{"formula": "RbP₂BiSe₆", "sg": "P2₁, monoclinic", "xc": "PBE+D3(BJ)", "remark": "doubtful", "directional harmonic mean hole mass ⟨1/m_h*⟩⁻¹ [mₑ]": 1.932}
{"formula": "Au2V2F15", "sg": "C2/m", "xc": "r²SCAN+U", "computed minimum direct energy gap [eV]": 0.99}
{"formula": "ReCoBe", "sg": "Imma", "xc": "r2SCAN", "ρ [g cm⁻³]": 13.31, "cohesive energy of the solid [eV per atom]": 5.56, "density of states at the Fermi energy [per eV per atom]": 0.70}
{"formula": "potassium trifluorostannate(II) (KSnF₃)", "sg": "R3c, rhombohedral", "xc": "rev-vdW-DF2", "ρ [g cm⁻³]": 3.68, "energy above the lowest-energy combination of other phases [meV per atom]": 32}
{"formula": "CsGeAs3O6", "sg": "R3m", "xc": "r2SCAN", "enthalpy of formation [eV per atom]": -1.4}
{"formula": "dicesium selenide (Cs₂Se)", "sg": "Fdd2, orthorhombic", "xc": "r²SCAN+rVV10", "enthalpy of formation [eV per atom]": -1.2}
{"formula": "LuZrHgGa2", "sg": "P4/mbm", "case": "no spin", "xc": "r2SCAN", "ρ [g cm⁻³]": 10.05, "cohesive energy of the solid [eV per atom]": 3.77, "density of states at the Fermi energy [per eV per atom]": 0.518}
{"formula": "AsSbSTe₂", "case": "two-dimensional (2D) nanosheet, biaxially strained in plane by +1.5%", "xc": "LAK", "directional harmonic mean hole mass ⟨1/m_h*⟩⁻¹ [mₑ]": 0.583, "strain-induced change in total energy [meV per atom]": 3.683, "mean in-plane 2D stress (positive = tensile) [N/m]": 1.311}
{"formula": "La₂Ir₃Ga", "sg": "R3̄m, rhombohedral", "xc": "r2SCAN", "cell volume per atom [Å^3/atom]": 19}
{"formula": "Hf₂GeO₆", "sg": "P1̄, triclinic", "xc": "PBE", "net magnetization [μB per atom]": 0.0}
{"formula": "VWCN", "sg": "R3m, rhombohedral", "xc": "r2SCAN", "cell volume per atom [Å^3/atom]": 10}
{"formula": "Ba₂CdWO₆", "sg": "I4/m, tetragonal", "xc": "r2SCAN", "conduction-band effective mass [mₑ]": 2.01}
{"formula": "MnFeNi2Sb2", "sg": "P-4m2", "case": "double counting: fixed, kelvin: 600", "xc": "PBEsol+DMFT at 600 K with a fixed double counting, paramagnetic", "DMFT-calculated electronic gap of the paramagnet [eV]": 0.0, "maximum single-axis long-lived local moment of the paramagnetic phase from DMFT [Bohr magnetons]": 3.7, "largest unscreened (instantaneous) local moment along one axis within DMFT [Bohr magnetons]": 3.87}
{"formula": "MgBe₄S₅", "sg": "I4̄, tetragonal", "xc": "r2SCAN", "modulus of rigidity [GPa]": 52, "Young's modulus [GPa]": 130}
{"formula": "chromous sulfide (CrS)", "sg": "P4₂/mmc, tetragonal", "xc": "r2SCAN", "cell volume per atom [Å^3/atom]": 20, "expt.": "CrS (P63/mmc): volume = 14.81 Å³/atom (diffraction)"}
{"formula": "Li2ZrN2", "sg": "P-3m1", "case": "+1.6% biaxial strain in the (0001) plane", "xc": "HSE06@PBE", "computed lowest direct bandgap [eV]": 3.843}
{"formula": "zinc-blende ZnSe", "case": "(001)-plane biaxial strain: +0.8%", "xc": "HSE06@PBE", "computed E_gap [eV]": 2.3, "expt.": "unstrained ZnSe (sphalerite, F-43m): band gap = 2.58 eV (at Γ)"}
{"formula": "Hf₂ZrC₂N", "sg": "P3̄m1, trigonal", "xc": "SevenNet-l3i5 (machine-learned potential)", "enthalpy of formation [eV per atom]": -1.3}
{"formula": "layered LiVO₂", "sg": "R3̄m, rhombohedral", "xc": "r²SCAN+U", "net magnetization [μB per atom]": 0.0}
{"formula": "strontium perrhenate (SrRe₂O₈)", "sg": "P3̄, trigonal", "xc": "r²SCAN, of the electrons alone, at long wavelengths", "n": 1.583, "double refraction": 0.015}
{"formula": "GaAlO₃", "sg": "R3m, rhombohedral", "case": "(0001)-plane biaxial strain: -0.5%", "xc": "PET-OMat-S+D3(BJ) (machine-learned potential)", "cell volume per atom [Å^3/atom]": 10}
{"formula": "CsVF₃", "sg": "P6₃/mmc, hexagonal", "case": "transition: Néel", "xc": "r²SCAN linear response, mean field", "mean-field Néel temperature T_N from linear-response theory [K]": 575}
{"formula": "RhO2", "sg": "P42/mnm", "case": "on the lattice of IrO2", "xc": "PBE", "density of states within about 0.2 eV of the Fermi energy [states/eV per atom]": 0.626}
{"formula": "Cr₃TeBr₇", "sg": "P3m1, trigonal", "xc": "r²SCAN+rVV10", "ρ [g cm⁻³]": 4.77, "energy above the lowest-energy combination of other phases [meV per atom]": 12, "cohesive energy of the solid [eV per atom]": 3.17}
{"formula": "hexagonal Fe₃Ge", "xc": "r2SCAN", "ρ [g cm⁻³]": 8.13, "energy above the lowest-energy combination of other phases [meV per atom]": 37, "cohesive energy of the solid [eV per atom]": 4.51, "density of states at the Fermi energy [per eV per atom]": 0.53}
{"formula": "YLiGe", "sg": "P6₃mc, hexagonal", "xc": "r²SCAN+D3(BJ)-ATM+SOC", "density of states within about 0.2 eV of the Fermi energy [states/eV per atom]": 0.143}
{"formula": "PbGe₂S₃", "sg": "P2₁/c, monoclinic", "xc": "DD-RSH-CAM with spin-orbit coupling", "computed E_gap [eV]": 1.7}
{"formula": "RuPtAgTa", "sg": "F-43m", "xc": "r2SCAN", "frequency of the lowest Γ-point optical mode (negative values denote imaginary frequencies) [cm-1]": 130.5}
{"formula": "PbSb2O6-type CaSb2O6", "sg": "P-31m", "xc": "r²SCAN+rVV10", "ρ [g cm⁻³]": 5.30, "energy above the lowest-energy combination of other phases [meV per atom]": -65, "cohesive energy of the solid [eV per atom]": 4.90}
{"formula": "Mg₃Ga", "sg": "I4/mmm, tetragonal", "xc": "r2SCAN", "spectral width of the hyperbolic region [eV]": 0.00, "C*_ab": 1, "color coordinate L*": 93, "color coordinate a*": 1, "yellowness (b*)": 0.00, "minimum plasma energy over polarizations [eV]": 5.75}
{"formula": "Cs₂CrO₃", "sg": "C2/c, monoclinic", "xc": "HSE06", "electronic band gap at the HSE06 level [eV]": 3.23}
{"formula": "ordered W₀.₅Mo₀.₅N", "sg": "P6̄m2, hexagonal", "xc": "r2SCAN", "enthalpy of formation [eV per atom]": -0.3}